Computed values

Q: What does DD-r²SCANH with spin-orbit coupling give for PbGa$_4$O$_7$ (#31)?
A: The calculated band gap is 5.6 eV.

Task: estimate the HSE result for BaSrZn$_2$O$_2$Te$_2$ (#156).
Answer: calculated band gap 3.0 eV

Task: estimate the HISS result for the Sr$_6$Pt$_2$Au(11$\bar{2}$0) surface (#162) (7.4 Å slab).
Answer: calculated band gap 0.0 eV

Q: What does LDA give for Rb$_4$KAgTe$_2$H$_2$ (#139)?
A: The calculated band gap is 0.5 eV.

Q: What does HISS give for IrCo$_2$GeSi$_2$ (#99)?
A: The calculated band gap is 0.0 eV.

Q: What does r²SCAN give for Hf$_2$Zr$_3$Si$_4$ (#14)?
A: The calculated band gap is 0.0 eV.

Q: What does HSE give for CsLiVCl$_6$ (#149)?
A: The calculated band gap is 2.5 eV.

Task: estimate the HSE result for ZrTiSe (#129).
Answer: calculated band gap 0.0 eV

Q: What does HSE give for La$_2$ThHfO$_7$ (#63)?
A: The calculated band gap is 5.1 eV.

Task: estimate the vdW-DF3-opt2 result for Mg5BeSSe5 (R3).
Answer: calculated band gap 2.8 eV

Q: What does LDA give for Ti$_5$TaAu$_2$ (#115)?
A: The calculated band gap is 0.0 eV.

Task: estimate the HSE result for AgCoRhF$_6$ (#149).
Answer: calculated band gap 3.5 eV

Task: estimate the HSE result for RbNaBr$_2$ (#166).
Answer: calculated band gap 5.4 eV

Q: What does r²SCAN give for Cu$_2$Ag$_2$In (#8)?
A: The calculated band gap is 0.0 eV.

As measured, KFeS2 (C2/c) has a band gap of 0.35 eV.
Q: What does r²SCAN give for KFeS$_2$ (#61)?
A: The calculated band gap is 1.4 eV.

Experimentally, unstrained CdSiP2 (chalcopyrite, I-42d) has a band gap of 2.21 eV.
Q: What does DD-PBE0 give for CdSiP2 (I-42d) (+1% uniaxial strain along [100])?
A: The calculated band gap is 1.9 eV.

Q: What does HSE give for NpCl$_3$ (#176) (uniaxial strain ∥ [0001]: +1.5%)?
A: The calculated band gap is 3.2 eV.

Task: estimate the r²SCAN+rVV10 result for Ba$_2$InTiSe$_5$ (#36).
Answer: calculated band gap 0.8 eV

Q: What does r²SCAN+rVV10 give for OsTe2Cl12 (P-1)?
A: The calculated band gap is 0.4 eV.

Task: estimate the HSE result for BiTeO (#139) (at the lattice parameters of BiSeO) (remark: doubtful).
Answer: calculated band gap 0.2 eV

Experimentally, AgAlSe2 (I-42d) has a band gap of 2.55 eV.
Q: What does HSE give for AgAlSe$_2$ (#156)?
A: The calculated band gap is 1.9 eV.

Q: What does HSE give for Sc$_2$Co$_2$Ge$_2$C (#12)?
A: The calculated band gap is 0.0 eV.

Q: What does HSE give for Sc$_2$GeO$_4$ (#227) (pressure: 16 GPa)?
A: The calculated band gap is 2.7 eV.

Task: estimate the HSE result for CsAgCu$_2$I$_4$ (#23).
Answer: calculated band gap 3.6 eV

Q: What does v2-sregTM give for YbFeIn$_5$ (#123) (remark: not the ground state; 4f levels left out)?
A: The calculated band gap is 0.0 eV.

Task: estimate the HSE result for Ca$_2$ThS$_4$ (#65) (uniaxial strain ∥ [001]: -4.5%).
Answer: calculated band gap 3.3 eV

Task: estimate the BEEF-vdW result for MgLa4Cu (P4/mmm).
Answer: calculated band gap 0.0 eV

Task: estimate the HSE result for KCaP (P4/nmm).
Answer: calculated band gap 2.4 eV

Task: estimate the HSE result for Cu$_5$ScS$_4$ (#71).
Answer: calculated band gap 1.5 eV

Task: estimate the HSE result for Mg2Sn2As3P (C2).
Answer: calculated band gap 1.5 eV

Q: What does HSE06+D3 give for TeAsCl (#156)?
A: The calculated band gap is 1.8 eV.

Q: What does HSE give for Ta$_3$MoSiP$_3$ (#38)?
A: The calculated band gap is 0.0 eV.